Computed values

Formula; Space group; Case; Functional; Volume [Å³/atom]; measured
Pd2Cu3; I4/mmm; -; BEEF-vdW; 13.7; -
NaBa4Sb3O12; Im-3m; -; HSE06+D3; 13.8; volume 14.18 Å³/atom (298 K, diffraction)
Ti2Nb4Al3C3; C2/c; -; r2SCAN; 14.3; -
CaZnGa6; P4/mmm; -; r2SCAN; 19.1; -
Hf3NbSn2C2; P3m1; -; r2SCAN; 16.9; -
Zr3SeS5; R3; biaxially strained by +1% in the (0001) plane; HSE06+D3; 24.1; -
Cu3SbS4; P-43m; -2% biaxial strain in the (110) plane; SevenNet-l3i5 (machine-learned potential); 20.8; unstrained Cu3SbS4 (I-42m): volume 19.55 Å³/atom (diffraction)
LiZn5Sn5VN12; Pc; -; r2SCAN; 13.1; -
ZrFeNi; Imma; -; r2SCAN; 14.4; -
K2PbI4; Cmmm; -; r2SCAN+rVV10; 46.9; -
BaLaO2; P2_1/m; -; r2SCAN; 22.8; -
CsB5O8; Pnma; -; r2SCAN; 11.4; CsB5O8 (Pbca): volume 14.02 Å³/atom (diffraction)
ZrMo2B4; Immm; -; r2SCAN; 10.2; -
NaSr3CoO6; R-3c; -; r2SCAN+U; 13.4; -
Nb3W2Mo; P2/m; +2.25% uniaxial deformation along [001]; PET-OMat-S (machine-learned potential); 17.2; -
MnSn2I6; P-31m; -; r2SCAN+U+rVV10; 38.8; -
Hf2Au; I4/mmm; -; PBEsol; 19.8; volume 20.19 Å³/atom (diffraction)
CaCdO2; Pnma; -; r2SCAN; 13.4; -
Ca2RuAl3; R-3m; -; r2SCAN; 19.6; -
Gd3BiO7; Cmcm; -; r2SCAN; 14.3; -
Ag3Sc3SnSe8; R-3m; -; r2SCAN; 23.4; -
PbGe5; Cm; -; HSE06; 25.8; -
BaYAgSe3; Cmcm; -; r2SCAN+rVV10; 26.7; volume 26.36 Å³/atom (diffraction)
SrCuO2; Cmcm; -2% biaxial strain in the (010) plane; WC; 13.7; -